Q: What does r²SCAN give for Al5NaO12Ti2 [Pbam]?
A: The κ_L along a at 300 K (BTE, r2SCAN) is 4.59 W/(m K), the b-axis lattice thermal conductivity at 300 K from the Boltzmann transport equation with r2SCAN is 4.13 W/(m K), the lattice contribution to the c-axis thermal conductivity at 300 K from Boltzmann transport theory at the r2SCAN level is 17.05 W/(m K), the cutoff MFP giving half of the total lattice thermal conductivity at 300 K by the BTE with the r2SCAN meta-GGA is 11.0 nm, the direction-averaged phonon thermal conductivity of the isotopically pure crystal at 300 K from the Boltzmann transport equation with r2SCAN is 8.66 W/(m K) and the four-phonon scattering rate of heat-carrying phonons normalized to their total rate at 300 K (Boltzmann equation, r2SCAN functional) is 7.9 %.

Q: What does r²SCAN give for Fe6Co2N [I4/mmm]?
A: The mean interband ε″ (800–2500 nm) is 45.

Task: estimate the r²SCAN result for AlO24P6Ta3 [R3].
Answer: constant-volume specific heat capacity at 298 K 0.472 J g⁻¹ K⁻¹

Task: estimate the r²SCAN result for SbTi6Zn [Pm-3].
Answer: Bader partial charge averaged over Ti sites 0.57 e, Bader partial charge averaged over Zn sites -1.59 e and Bader partial charge averaged over Sb sites -1.83 e

In experiments on unstrained InN (P63mc), the volume is 15.39 Å³/atom (diffraction).
Task: estimate the optB88-vdW result for cubic InN ((001) plane strained biaxially by -0.8%).
Answer: average volume per atom 16 A^3/atom

Q: What does r2SCAN + SOC give for B4MnTaW2 [Pmm2]?
A: The κ (magnetic hardness) is 2.38, the upper limit of the energy product is 31 kJ/m³ and the spin magnetisation is 0.39 T.

Task: estimate the Boltzmann equation in PET-MAD, on a structure that the potential relaxed and DFT didn't result for BBe3CuS5 [P1] (temperature: 300).
Answer: coherence (tunnelling) conductivity normalised to total κ_L at 300 K (BTE, MLIP force constants) 1.15 %, MLIP-BTE ratio of four-phonon to total scattering for heat-conducting modes at T = 300 K 6.2 %, thermal-conductivity-weighted median phonon mean free path at 300 K from the BTE with a machine-learning interatomic potential 198.1 nm, phonon thermal conductivity along a at 300 K from the BTE with MLIP force constants 15.66 W/(m K), bb component of the lattice thermal conductivity tensor at 300 K (BTE with MLIP force constants) 15.45 W/(m K) and lattice contribution to the c-axis thermal conductivity at 300 K from Boltzmann transport theory with a machine learning potential (MLP) 16.82 W/(m K)

Task: estimate the PET-OMAD-S (machine-learned potential) result for Ca2SSe [R-3m] ((0001) plane strained biaxially by +0.75%).
Answer: strain-induced change in total energy 0.826 meV per atom and half-trace of the in-plane stress tensor (compression negative) 0.738 GPa

Task: estimate the r²SCAN result for Ga3Ir2RhZr3 [P-62m].
Answer: average volume per atom 17 A^3/atom

Q: What does r²SCAN give for Ba2CaTeO6 [Fm-3m]?
A: The κ_L along a at 300 K (BTE, r2SCAN) is 3.29 W/(m K), the b-axis lattice thermal conductivity at 300 K from the Boltzmann transport equation with r2SCAN is 3.29 W/(m K), the lattice contribution to the c-axis thermal conductivity at 300 K from Boltzmann transport theory at the r2SCAN level is 3.29 W/(m K), the cutoff MFP giving half of the total lattice thermal conductivity at 300 K by the BTE with the r2SCAN meta-GGA is 8.8 nm, the direction-averaged phonon thermal conductivity of the isotopically pure crystal at 300 K from the Boltzmann transport equation with r2SCAN is 3.31 W/(m K) and the four-phonon scattering rate of heat-carrying phonons normalized to their total rate at 300 K (Boltzmann equation, r2SCAN functional) is 28.2 %.

Q: What does r²SCAN give for La3MgIn2 [P-3m1]?
A: The wavelength at the reflectance minimum is 410 nm and the dip reflectivity R_dip is 53 %.

Q: What does r²SCAN give for In2GaSb2As [P3m1]?
A: The formation energy from the elements is -0.3 eV/atom.

Task: estimate the r2SCAN+U result for Mn6TaO12 [R-3].
Answer: shortest Mn–O distance 1.89 angstrom and shortest Ta–O distance 1.92 angstrom

Q: What does PBEsol give for Al3Ge3Nb2Ni4 [I4/mmm]?
A: The calculated electronic band gap is 0.0 eV.

Q: What does r²SCAN give for RbAu2F8 [P-1]?
A: The density of states at the Fermi level with spin-orbit coupling is 0.35 per eV per atom.

Q: What does r²SCAN give for B2MnRh5Sc2 [P4/mbm]?
A: The optical dielectric constant (real part, 633 nm) is 0.22 and the ε″(633 nm) is 22.

Task: estimate the r²SCAN result for a random mixed crystal of ZrxHf1−xO2 (x = 0.9) [P2_1/c].
Answer: energy of mixing 0.2 meV per atom, Ω (regular solution model) 0.006 eV per shared site, volumetric mass density 6.20 g/cm³ and relative volume deviation from Vegard's law 0.0 %

Task: estimate the r²SCAN result for HfLaO11Ta3 [C2].
Answer: number of 5d electrons per tantalum atom in filled states 2.3, centroid of the occupied Ta 5d PDOS (E_VBM = 0) -3.80 eV, number of 2p electrons per oxygen atom in filled states 4.9 and centroid of the occupied O 2p PDOS (E_VBM = 0) -2.38 eV

Q: What does r2SCAN+U give for Co2GeO3 [P-1]?
A: The bulk modulus K is 73 GPa.

Task: estimate the r²SCAN result for PdCu12Au3 [P4/mmm].
Answer: density of states at the Fermi level with spin-orbit coupling 0.23 per eV per atom

Q: What does r²SCAN give for O4PdTe [Pbcn]?
A: The second-order elastic constant C44 is 74.9 GPa, the second-order elastic constant C55 is 79.6 GPa and the second-order elastic constant C66 is 118 GPa.

Q: What does r2SCAN+rVV10 give for Mg(NO3)2·6H2O [P2_1/c]?
A: The bulk modulus K is 24 GPa.

Q: What does r2SCAN+rVV10 give for (Br5)(AsF6) [C2/c]?
A: The formation energy from the elements is -1.3 eV/atom.

Q: What does r2SCAN+rVV10 give for KLiTe [P4/nmm]?
A: The bulk modulus K is 22 GPa.